DFT results

Pb2Th5O12 (space group C2/m) was studied in GGA-PBEsol, where its calculated minimum direct band gap equals 2.80 eV.
RhAs<sub>2</sub> (space group P2<sub>1</sub>/c) was studied in HSE06 hybrid DFT, where its calculated minimum direct band gap equals 0.76 eV. Measurements on RhAs2 (P21/c) find an optical gap of 1.15 eV (powder, 298 K, diffuse reflectance).
K2PtTe2 (space group Immm) was studied in HSE06 hybrid DFT, where its calculated minimum direct band gap equals 2.20 eV.
TlLaMo<sub>2</sub>O<sub>8</sub> (space group I-4) was studied in r2SCANh, where its calculated minimum direct band gap equals 3.26 eV, its density equals 6.00 g cm⁻³ and its formation energy with respect to competing phases equals 24 meV atom⁻¹.
LiAlP<sub>2</sub>S<sub>6</sub> (space group P-31c) was studied in HSE06 hybrid DFT, where its calculated minimum direct band gap equals 3.78 eV.
Within HSE06 hybrid DFT, K<sub>4</sub>PdH<sub>4</sub>Te (space group C2/m) is found to have a calculated minimum direct band gap of 2.97 eV.
Nb3SBr7 (space group P3m1) was studied in HSE06 hybrid DFT, where its calculated minimum direct band gap equals 1.60 eV.
the potassium gold chloride KAuCl3 (space group C2/m) was studied in HSE06 hybrid DFT, where its calculated minimum direct band gap equals 1.41 eV.
Th3P4-type Th<sub>3</sub>As<sub>4</sub> was studied in HSE06 hybrid DFT, where its calculated minimum direct band gap equals 0.74 eV. As measured, Th3As4 (I-43d) has a band gap of 0.43 eV (experimental value quoted from the Gmelin handbook).
Within HSE06 hybrid DFT, Rb<sub>2</sub>PtS<sub>5</sub> (space group P2<sub>1</sub>/m) is found to have a calculated minimum direct band gap of 1.92 eV.
BOF (space group I4<sub>1</sub>) was studied in r2SCAN0, where its calculated minimum direct band gap equals 9.36 eV and its density equals 1.74 g cm⁻³.
Within HSE06 hybrid DFT, RbKCeTeO6 (space group F-43m) is found to have a calculated minimum direct band gap of 3.47 eV.
Within HSE06 hybrid DFT, Ca<sub>2</sub>GeO<sub>4</sub> (space group Cmce) is found to have a calculated minimum direct band gap of 5.22 eV.
PbTe (space group P6<sub>3</sub>/mmc) was studied in HSE06 hybrid DFT, where its calculated minimum direct band gap equals 1.02 eV. When PbTe (rocksalt, Fm-3m) is measured, the smallest direct gap is 0.32 eV (300 K, direct).
Within HSE06 hybrid DFT, In<sub>4</sub>GeSiS<sub>4</sub> (space group P-3m1) is found to have a calculated minimum direct band gap of 1.33 eV, a density of 4.13 g cm⁻³ and a formation energy with respect to competing phases of 10 meV atom⁻¹.
Within HSE06 hybrid DFT, CsPdBr<sub>3</sub> (space group C2/m) is found to have a calculated minimum direct band gap of 2.54 eV.
Within HSE06 hybrid DFT, Sr<sub>3</sub>SnSe<sub>4</sub> (space group R3m) is found to have a calculated minimum direct band gap of 1.21 eV.
Within HSE06 hybrid DFT, Bi<sub>2</sub>Sn<sub>2</sub>Te<sub>2</sub>S<sub>3</sub> (space group P-3m1) is found to have a calculated minimum direct band gap of 0.41 eV.
Cs<sub>2</sub>BiReO<sub>6</sub> (space group Cm) was studied in HSE06 hybrid DFT, where its calculated minimum direct band gap equals 2.62 eV.
Within HSE06 hybrid DFT, Pa2SiO7 (space group I222) is found to have a calculated minimum direct band gap of 4.32 eV.
the strontium cadmium oxide SrCdO2 (space group I41/amd) was studied in HSE06 hybrid DFT, where its calculated minimum direct band gap equals 3.44 eV, its density equals 6.42 g cm⁻³ and its formation energy with respect to competing phases equals 9 meV atom⁻¹.
Within r2SCAN+rVV10, Rb<sub>2</sub>CuSb (space group Cmcm) is found to have a calculated minimum direct band gap of 1.50 eV.
Within HSE06 hybrid DFT, RbPb2IO6 (space group R3) is found to have a calculated minimum direct band gap of 3.44 eV.
Within r2SCAN+U, CsRbMnF<sub>6</sub> (space group F-43m) is found to have a calculated minimum direct band gap of 4.13 eV.